Simulation summary

## CaP2O6 in P21/c
r²SCAN results
energy above hull: 0.0 meV/atom
cohesive energy: 5.60 eV/atom
density: 2.86 g/cm³
lab value: density = 2.872 g/cm³ (monoclinic, crystalline polyphosphate fibre)

## In9MgCa2 in P4/mmm
r²SCAN results
remark: metallic, and in good metals electrons carry most of the heat
bulk over shear modulus: 2.48
longitudinal sound speed: 3.24 km/s
transverse sound speed: 1.66 km/s
mean sound speed: 1.86 km/s
Debye temperature: 188 K
minimum lattice thermal conductivity: 0.42 W/(m K)

## amorphous silicon tantalum lanthanum oxynitride (Si0.52Ta0.37La0.11O1.395N0.49)
a learned potential results
density: 5.061 g/cm³
number density: 69.765 atoms/nm³
mean coordination of the cations: 4.819

## celestine (strontium sulfate)
B3LYP results
lattice constant a: 8.427 Å
lattice constant b: 5.490 Å
lattice constant c: 6.961 Å
lab value: a = 8.371, b = 5.355, c = 6.87 Å (diffraction, on the paper's own axes)

## strontium pyrotantalate (Sr2Ta2O7) in Cmcm
r²SCAN results
electron mass (along a): 0.42 m_e
electron mass (along c): 1.7 m_e
electron mass (along b): 3.0 m_e

## MgSc3B8 in P6/mmm
r²SCAN results
energy above competing phases: 4 meV/atom
cohesive energy: 6.00 eV/atom
states at Fermi level: 0.21 per eV per atom

## ScSi/Ge(110) interface
r2SCAN with HSE06 band edges results
electron barrier: 0.440 eV
hole barrier: 0.213 eV

## calcite-type scandium borate in R-3c, native B interstitial (B_i)
HSE results
remark: further charges may be stable
transition level below conduction band (+3/+1): 2.74 eV

## UAsP in P4/nmm
r²SCAN results
field gradient Vzz (As): -24.6 ×10²¹ V/m²
field gradient's asymmetry (As): 0.01
quadrupole coupling size (As): 185 MHz
highest NQR line (As): 92.5 MHz
field gradient Vzz (P): 1.92 ×10²¹ V/m²
field gradient's asymmetry (P): 0.83

## Ba3Bi2P4O16 in C2/c, F at the O position (F_O), 8f site at (0.07, 0.09, 0.05)
r2SCAN with HSE06 band edges results
zero phonon line (hole capture at charge 0): 3.90 eV
relaxation energy (hole capture at charge 0): 1.55 eV
mean phonon energy (hole capture at charge 0): 48 meV
lower bound on the Huang Rhys factor (hole capture at charge 0): 32.3
classical barrier to nonradiative capture (hole capture at charge 0): 0.89 eV
emission peak if radiative (hole capture at charge 0): 2.35 eV

## Al12Mg16Ge in R3m
r²SCAN results
field gradient Vzz (Ge): -9.02 ×10²¹ V/m²
field gradient's asymmetry (Ge): 0.00
quadrupole coupling size (Ge): 42.8 MHz
highest NQR line (Ge): 7.13 MHz

## NbCs3O4 in I-42m, keeping the Rb3NbO4 lattice
mBJ results
computed smallest direct gap: 5.830 eV

## Ag(111) on AlNbO4(110)
r2SCAN+rVV10 results
shortest distance across: 2.41 Å
interface dipole: 0.0329 eV

## Cd2SbAs3 in C2, gap: HSE06, wavelength: 365, period: 100, width: 30, height: 150
an index that was given by hand results
remark: with an index that was given by hand
wire-grid transmittance at 365 nm: 58 %
film's refractive index n at 365 nm: 4.00
film's extinction coefficient k at 365 nm: 2.44

## FeCoP4O12 in C2/c
r2SCAN+U results
mean Bader charge (Co): 1.52 e
mean Bader charge (Fe): 1.60 e
mean Bader charge (P): 3.89 e
mean Bader charge (O): -1.56 e

## Ca2Pt2Zn in C2/c
r²SCAN results
unscreened plasma energy of free electrons: 3.34 eV
least unscreened plasma energy over polarisations: 2.72 eV
lowest plasmon: 10.76 eV
plasmonic quality −ε1/ε2 at 633 nm: 0.00
sunlight absorbed by an opaque piece: 46 %
daylight through a 10 nm film: 35 %

## Zn4Cu5Ta in P4/mmm
r²SCAN results
reflectance (450 nm): 38 %
reflectance (550 nm): 57 %
reflectance (633 nm): 79 %
reflectance (650 nm): 81 %

## Cr2Ti2C3N in R-3m
vdW-DF2 results
density of states within about 0.2 eV of the Fermi level: 0.555 states/eV per atom

## Al2InScN4 in P-4m2, at 7.5 GPa
r²SCAN results
lowest optical phonon at the zone centre (negative if imaginary): 114.8 cm⁻¹

## CrRaF6 in C2/m
r2SCAN+U shifted to the HSE06 gap results
refractive index at 589 nm (at 21° from a): 1.60
refractive index at 589 nm (along b): 1.67
refractive index at 589 nm (at 33° from c): 1.68

## Cd4KSb3 in R-3m
r2SCAN+rVV10 results
sunlight absorbed by an opaque piece: 58 %
daylight through a 10 nm film: 30 %
width of hyperbolic range: 0.00 eV
mean interband ε2 from 800 to 2500 nm: 6.1

## gallium arsenide (GaAs), As-vacancy-assisted migration of As-site S, 2+ charge state
r²SCAN results
remark: The guest and the vacancy have formal charges of one sign, so they may repel, and be kept together only by the definition
migration barrier (in all three dimensions): 2.26 eV
top of the highest hop in which the guest moves: 1.86 eV

## CdTl6F8 in R-3
r²SCAN results
computed band gap: 3.62 eV

## GdYCu2O4 in P-3m1
r²SCAN results
electron mass (in the ab plane): 0.88 m_e
electron mass (along c): 1.1 m_e